{"compound": "Rh2InGe", "space_group": "Pmmn", "method": "r2SCAN", "permittivity at 633 nm (ε1)": -1.5, "permittivity at 633 nm (ε2)": 17}
{"compound": "Pb3SnSSe3", "space_group": "Cm", "system": "(010) slab, film thickness 6.4 Å", "method": "HSE06", "surface ionization energy [eV]": 4.75}
{"compound": "BaCu2As2", "space_group": "P4/mmm", "system": "lattice parameters set to BaPd2As2 values", "method": "HSE06", "density of states within about 0.2 eV of the Fermi level [states/eV per atom]": 0.302}
{"compound": "Cd2(SO4)(OH)2", "space_group": "C2/c", "system": "N_O defect, 8f position, fractional coordinates 0.11, 0.42, 0.41, synthesis conditions most favouring the defect", "method": "r2SCAN with HSE06 band edges", "formation energy with Fermi level in mid gap [eV]": 3.57}
{"compound": "SrCuP", "space_group": "P6_3/mmc", "method": "HSE06", "lowest optical phonon at the zone centre (negative if imaginary) [cm⁻¹]": 97.70}
{"compound": "GeAs4Te7", "space_group": "P-3m1", "method": "HSE06 with spin-orbit coupling", "inversion energy by HSE06 (negative if inverted) [eV]": 0.00, "band gap by HSE06 with spin-orbit coupling [eV]": 0.00, "topological band gap by HSE06 [eV]": 0.00}
{"compound": "ZnIn2SeS3", "space_group": "P1", "method": "r2SCAN and r2SCAN+rVV10", "remark": "signs depend on the cell's orientation", "Pockels coefficient (r42) [pm/V]": 0.08, "Pockels coefficient (r31) [pm/V]": 0.07, "Pockels coefficient (r12) [pm/V]": -0.05, "Pockels coefficient (r33) [pm/V]": 0.03, "Pockels coefficient (r53) [pm/V]": -0.02, "Pockels coefficient (r51) [pm/V]": 0.01}
{"compound": "Ga3P2Sb", "space_group": "Cm", "method": "PBEsol", "lowest optical phonon at the zone centre (negative if imaginary) [cm⁻¹]": 45.47}
{"compound": "In2O(PO4)", "space_group": "P-1", "method": "r2SCAN", "elastic constant (C45) [GPa]": 5.7, "elastic constant (C46) [GPa]": -5.9, "elastic constant (C56) [GPa]": 9.4}
{"compound": "Cs2ZnZr2F12·6H2O", "space_group": "P2_1/c", "method": "r2SCAN", "electrons per atom (filled shells, Cs 5p)": 6.0, "band centre from the valence band top (filled shells, Cs 5p) [eV]": -4.83, "electrons per atom (filled shells, Zn 3d)": 10, "band centre from the valence band top (filled shells, Zn 3d) [eV]": -2.93, "electrons per atom (filled shells, Zr 4d)": 1.5, "band centre from the valence band top (filled shells, Zr 4d) [eV]": -3.49}
{"compound": "YBS3O12", "space_group": "C2/c", "method": "r2SCAN shifted to the HSE06 gap", "refractive index at 589 nm (along b)": 1.61, "refractive index at 589 nm (at 4° from a)": 1.61, "refractive index at 589 nm (nearly perpendicular to the ab plane)": 1.63}
{"compound": "monoclinic ZrO2", "space_group": "P2_1/c", "system": "Ga_Zr–Sr_Zr complex", "method": "HSE06", "net spin moment (charge -3) [μB]": 0}
{"compound": "Co2FeGa(111)/Ge4As2Te7(0001)", "method": "r2SCAN+rVV10", "remark": "this method failed a lab check: work of separation", "work of separation [J/m²]": 2.23}
{"compound": "PbReO4I", "space_group": "Pmn2_1", "method": "r2SCAN shifted to the HSE06 gap", "onset of direct absorption at 1 per μm [eV]": 3.06, "theoretical onset above band gap [eV]": 0.01, "onset of direct absorption at 10 per μm [eV]": 3.39, "direct absorption at 589 nm [per μm]": 0.00, "efficiency of an ideal solar cell 0.5 μm thick by direct absorption [%]": 3.9}
{"compound": "SrNi2Ge2", "space_group": "P4/nmm", "method": "r2SCAN", "formation energy [eV per atom]": -0.48}
{"compound": "chalcostibite CuSbS2", "space_group": "Pnma", "system": "Pd substituting for Cu, 1 in 8", "method": "PBEsol", "theoretical widest gap near the Fermi level [eV]": 0.388, "theoretical gap between filled and empty levels [eV]": 0.000, "lab value": "undoped CuSbS2 (Pnma): band gap = 1.4 eV (powder, diffuse reflectance)"}
{"compound": "InGa2Sb3", "space_group": "Cc", "system": "Sb_Ga defect, Wyck. 4a, frac. coords. 0.0 0.42 -0.0, most defect-favoring growth limit", "method": "r2SCAN+rVV10 with HSE06 band edges", "formation energy with Fermi level at valence band top (charge +2) [eV]": 0.89, "formation energy with Fermi level at valence band top (charge +1) [eV]": 1.23, "formation energy with Fermi level at valence band top (charge 0) [eV]": 1.82, "formation energy with Fermi level at valence band top (charge -1) [eV]": 3.09}
{"compound": "Ba2Mg12Sn7", "space_group": "P-3", "method": "r2SCAN", "energy above hull [meV/atom]": 0.0, "cohesive energy [eV/atom]": 2.65, "density [g/cm³]": 4.17, "formation energy with spin-orbit coupling [eV/atom]": -0.394}
{"compound": "ordered Hf0.75Zr0.25O2", "space_group": "P-4m2", "method": "WC", "theoretical band gap [eV]": 4.38}
{"compound": "Ba3Cu2Sc2O5S2", "space_group": "I4/mmm", "method": "r2SCAN", "vibrational free energy (50 K) [meV/atom]": 43, "vibrational free energy (100 K) [meV/atom]": 39, "vibrational free energy (200 K) [meV/atom]": 23, "vibrational free energy (298 K) [meV/atom]": -3, "vibrational free energy (600 K) [meV/atom]": -124, "vibrational free energy (1000 K) [meV/atom]": -342}
{"compound": "Y2RuIrIn", "space_group": "Imm2", "method": "r2SCAN", "interband ε2 (0.5 eV)": 59, "interband ε2 (0.75 eV)": 31, "interband ε2 (1 eV)": 22, "interband ε2 (1.25 eV)": 26, "interband ε2 (1.5 eV)": 29, "interband ε2 (2 eV)": 15}
{"compound": "ZrNi2Si2", "space_group": "I4/mmm", "method": "PBEsol", "density of states within about 0.2 eV of the Fermi level [states/eV per atom]": 0.594, "shear modulus (Hill average) [GPa]": 87.64, "Young's modulus (Hill average) [GPa]": 227.1, "elastic constant C11 [GPa]": 276.1, "elastic constant C12 [GPa]": 113.3, "elastic constant C13 [GPa]": 150.8}
{"compound": "YWN3", "space_group": "P2_1/m", "system": "(001) slab, N termination above W", "method": "r2SCAN", "surface energy [J/m²]": 0.54}
{"compound": "AlB2-type CaSi2", "method": "AM05", "remark": "doubtful: it includes the strain energy of another functional's geometry", "formation energy [eV per atom]": -0.37, "lab value": "CaSi2 (6-layer polytype, R-3m): formation enthalpy = -113.4 kJ/mol (powder, 298 K, Knudsen effusion mass spectrometry and microbalance)"}
{"compound": "MgGaAlTe3Se", "space_group": "P1", "method": "r2SCAN+rVV10", "elastic constant (C11) [GPa]": 49.8, "elastic constant (C12) [GPa]": 22.0, "elastic constant (C13) [GPa]": 29.0, "elastic constant (C22) [GPa]": 49.3, "elastic constant (C23) [GPa]": 28.7, "elastic constant (C33) [GPa]": 47.5}
{"compound": "Pd5Al2Si", "space_group": "Pbam", "method": "r2SCAN", "net magnetic moment [μB per atom]": 0.00}
{"compound": "amorphous Sb20As10Se53Te17", "method": "r2SCAN+rVV10", "remark": "a learned potential made the glass; its conductivities tend to be high", "Cahill-Pohl minimum thermal conductivity at 300 K [W/(m K)]": 0.26, "Cahill-Pohl minimum thermal conductivity at high temperature [W/(m K)]": 0.26, "longitudinal speed of sound [km/s]": 2.25, "transverse speed of sound [km/s]": 1.18}
{"compound": "Ti2V2Zn", "space_group": "I4/mmm", "method": "r2SCAN", "reflectance (450 nm) [%]": 52, "reflectance (550 nm) [%]": 52, "reflectance (633 nm) [%]": 52, "reflectance (650 nm) [%]": 52}
{"compound": "chalcopyrite AgGaS2", "space_group": "I-42d", "method": "vdW-DF2", "formation energy [eV per atom]": -0.57, "lab value": "formation enthalpy = -302.8 kJ/mol (298 K, EMF)"}
{"compound": "LaPtCuGa2", "space_group": "P4/nmm", "method": "r2SCAN", "reflectance (450 nm) [%]": 51, "reflectance (550 nm) [%]": 54, "reflectance (633 nm) [%]": 57, "reflectance (650 nm) [%]": 59}
{"compound": "La2YPd4Ge3", "space_group": "P-4m2", "method": "r2SCAN", "states at the Fermi level [per eV per atom]": 0.75}
{"compound": "Ir3InAl2", "space_group": "P4/mmm", "method": "r2SCAN", "shear modulus [GPa]": 104, "Young's modulus [GPa]": 270, "Poisson ratio": 0.30, "density [g/cm³]": 14.2, "hydrostatic bulk modulus [GPa]": 226, "universal anisotropy index": 0.18}